DFT results

crystal & space group & case & method & remark & result & lab value \\
\hline
ZrY$_{2}$P$_{3}$ & I4/mmm & -1% (001) biaxial strain & DFT (PBEsol) & - & lowest q = 0 optical phonon frequency ν$_{opt}$ (minus sign if imaginary) 103.9 1/cm & - \\
CaAlSiO$_{5}$H & P2$_{1}$2$_{1}$2$_{1}$ & - & r2SCAN meta-GGA & - & Ca-projected mean phonon frequency 237 1/cm; Al-projected mean phonon frequency 415 1/cm; H-projected mean phonon frequency 1632 1/cm; Si-projected mean phonon frequency 582 1/cm; O-projected mean phonon frequency 515 1/cm & - \\
HfSc3Ta4Ga4 & I4mm & - & PET-OMat-S (machine-learned potential) & - & formation energy per atom -0.36 eV atom⁻¹ & - \\
Ga$_{2}$Mn$_{3}$Si$_{4}$ & Cmcm & - & r2SCAN meta-GGA & - & maximum on-site magnetic moment 1.54 Bohr magnetons; spontaneous magnetization 0.00 T; Fermi-level spin polarization magnitude 0.00 %; energy change from FM to the most stable non-FM ordering -69.6 meV per magnetic atom & - \\
zirconium triiodide & Pmmn & - & HSE06 hybrid DFT & - & cell volume per atom 46.5 A^3/atom & ZrI3 (P63/mcm): volume 37.78 Å³/atom (diffraction) \\
silver orthoborate & R$\bar{3}$c & silver-site nickel (NiAg) & r²SCAN with HSE06 band edges & - & number of unpaired spins in charge state +1 2; number of unpaired spins in charge state 0 1 & - \\
BaB$_{2}$S$_{4}$ & R$\bar{3}$ & - & r²SCAN+rVV10 & - & cell volume per atom 24.0 A^3/atom & BaB2S4 (Cc): volume 20.99 Å³/atom (diffraction) \\
Cs2ZnV3F12 & R-3m & - & r²SCAN+U & - & net spin moment 0.39 μ_B/atom & - \\
CrV & Pm$\bar{3}$m & - & r2SCAN meta-GGA & - & bulk elastic modulus 136 GPa & - \\
SiO$_{2}$(100) (P4$_{1}$2$_{1}$2)/cation-ordered rock-salt Li$_{3}$NbO$_{4}$(110) & - & - & r²SCAN+rVV10 & - & shortest film–substrate distance 1.62 Å & - \\
KVOCl4 & C2 & - & r²SCAN+rVV10 & - & distance to the convex hull 0.0 meV/atom; cohesive energy of the solid 3.88 eV atom⁻¹; density 2.61 g/cm³ & - \\
PuYSrO$_{6}$ & P$\bar{3}$1c & - & r²SCAN shifted to the HSE06 gap & - & direct absorption onset at α = 1 μm⁻¹ 3.35 eV; calculated energy difference ΔE (absorption onset minus band gap) 0.11 eV; direct absorption onset at α = 10 μm⁻¹ 3.67 eV; direct-transition absorption coefficient α(589 nm) 0.00 per μm; ideal solar cell efficiency η (thickness L = 0.5 μm, direct absorption) 1.9 % & - \\
MoFr$_{2}$OI$_{5}$ & I4mm & - & r2SCAN meta-GGA & not the ground state; without LO-TO splitting & highest-frequency Γ mode without LO–TO splitting 985 1/cm & - \\
ordered Hg$_{0.5}$Zn$_{0.5}$Se & P$\bar{4}$m2 & - & r²SCAN+rVV10 & - & cell volume per atom 25.5 A^3/atom & - \\
Ag$_{2}$LiSO$_{4}$F & P$\bar{4}$2m & - & DFT (PBEsol) & - & formation energy per atom -1.27 eV atom⁻¹ & - \\
Ba4Cu2O7 & P21/c & at 600 K & r2SCAN meta-GGA & - & a-axis lattice thermal conductivity of a single 100 nm grain 1.5 W/m-K; κ$_{L}$ along b in a single 100 nm grain 1.5 W/m-K; phonon thermal conductivity in the c direction inside one 100 nm grain 1.6 W/m-K & - \\
FeVSe2 & P-4m2 & - & r²SCAN+rVV10 & metallic, and in good metals electrons carry most of the heat & Pugh ratio (K/G) 1.52; longitudinal wave speed c$_{L}$ 3.24 km/s; sound velocity v$_{T}$ (shear mode) 1.92 km/s; average elastic wave velocity v$_{m}$ 2.12 km/s; characteristic Debye temperature Θ 230 K; theoretical minimum κ$_{L}$ 0.52 W/m-K & - \\
SnRhNiHf & F$\bar{4}$3m & - & r2SCAN meta-GGA & - & N(E$_{F}$) including spin-orbit coupling 0.61 per eV per atom & - \\
CsRbGeO3 & C2/m & - & r2SCAN meta-GGA & - & average Bader volume per Cs atom 34.9 Å³; average Bader volume per Rb atom 25.8 Å³; average Bader volume per Ge atom 8.8 Å³; average Bader volume per O atom 18.2 Å³ & - \\
scandium(III) sulfide & C2/c & (010)-oriented surface, t$_{film}$ = 16.3 Å & HSE06 hybrid DFT & - & surface energy σ 0.46 J/m^2 & - \\
Ti$_{7}$MnSr$_{5}$Ba$_{3}$O$_{24}$ & Cm & - & r²SCAN+U & - & net spin moment 0.00 μ_B/atom & - \\
Al$_{2}$Au$_{4}$Y$_{3}$ & C2/m & - & r2SCAN meta-GGA & - & reflectivity for light of wavelength 450 nm 46 %; reflectivity for light of wavelength 550 nm 56 %; reflectivity for light of wavelength 633 nm 60 %; reflectivity for light of wavelength 650 nm 60 % & - \\
UB12 & Fm-3m & (001) surface, 11.1 Å film & HSE06 hybrid DFT & - & work function φ 4.97 eV & UB12 (Fm-3m): work function 2.96 eV (298 K) \\
MgTi4S8 & C2/m & - & r2SCAN meta-GGA & - & nearest-neighbour Ti–S distance 2.39 Å; nearest-neighbour Mg–S distance 2.57 Å & - \\